Computed values

boron nitride (BN) [Fmm2], (010) biaxial strain, ε = -2% / r²SCAN+rVV10 / volume 8.5 Å³ per atom [measured: unstrained BN (F-43m): volume = 5.91 Å³/atom (diffraction)]
Sr4PdPt3 [Pmm2] / DFT (r2SCAN) / states at the Fermi level 0.15 per eV per atom
Cu2HgSiSe3S [Cm], F on Se's site, site 2a at 0.64 0 0.21 / r²SCAN with HSE06 band edges / transition level above valence band (+1/-1) 0.89 eV / transition level below conduction band (+1/-1) 0.19 eV
SrBiSb [P21/m] / r²SCAN+rVV10 / elastic constant (C44) 24.1 GPa / elastic constant (C55) 10.9 GPa / elastic constant (C66) 31.3 GPa / elastic constant (C15) 2.2 GPa / elastic constant (C25) -1.3 GPa / elastic constant (C35) -0.4 GPa
YNiGa6 [P4/mmm] / DFT (r2SCAN) / plasma frequency 5.15 eV / rms Fermi velocity 8.76 ×10⁵ m/s / resistivity times mean free path 17.6 ×10⁻¹⁶ Ω m² / lowest plasma frequency 3.85 eV / highest plasma frequency 5.69 eV / resistivity times mean free path along best axis 14.9 ×10⁻¹⁶ Ω m²
La4Ir [I41/amd] / DFT (r2SCAN) / nearest neighbours (La–Ir) 2.77 Å
bromine (Br) [Cmce] / r²SCAN+rVV10 / cohesive energy 1.48 eV/atom / density 4.35 g/cm³ [measured: cohesive energy = 1.22 eV per atom (solid, 0 K), density = 4.05 g/cm³ (orthorhombic, 123 K)]
MgZrPd2Ga2 [P-3m1] / DFT (r2SCAN) / elastic constant (C11) 211 GPa / elastic constant (C12) 115 GPa / elastic constant (C13) 59.8 GPa / elastic constant (C33) 138 GPa / elastic constant (C44) 31.8 GPa / elastic constant (C14) -9.3 GPa
CaBr2·2H2O [C2/m] / r²SCAN+rVV10 shifted to the HSE06 gap / refractive index at long wavelengths 1.64 / electronic permittivity 2.70 / refractive index at 589 nm 1.67 / birefringence at long wavelengths 0.082 / birefringence at 589 nm 0.088 / Abbe number 41
Mg5TiZn6 [Cmmm] / DFT (r2SCAN) / resistivity times mean free path along worst axis 19.2 ×10⁻¹⁶ Ω m²
Ca2LuRuO6 [P21/c] / DFT (r2SCAN) / distance to the next valence band of its spin 0.04 eV
Mg5NiO6 (111) surface [C2/m], terminated by Mg2O2 over MgNiO2 / r²SCAN+U / outer atoms move out from slab middle (O) 0.01 Å / outer atoms move out from slab middle (Mg) -0.07 Å
SrCd2MnF8 [I-4] / r²SCAN+U shifted to the HSE06 gap / refractive index at long wavelengths 1.54 / electronic permittivity 2.38 / refractive index at 589 nm 1.55 / birefringence at long wavelengths 0.001 / birefringence at 589 nm 0.001 / Abbe number 70
Sr2Pt3O8 (0001) surface [R-3m], terminated by Sr over 3 O / DFT (r2SCAN) / surface energy 0.87 J/m²
Ta4WCr [P4/mmm] / DFT (r2SCAN) / density of states within about 0.4 eV of the Fermi level 1.000 states/eV per atom
MgCrSi2O6 [C2/c] / r²SCAN+U / elastic constant (C44) 80.7 GPa / elastic constant (C55) 71.1 GPa / elastic constant (C66) 32.9 GPa / elastic constant (C15) 33.6 GPa / elastic constant (C25) 13.7 GPa / elastic constant (C35) 9.6 GPa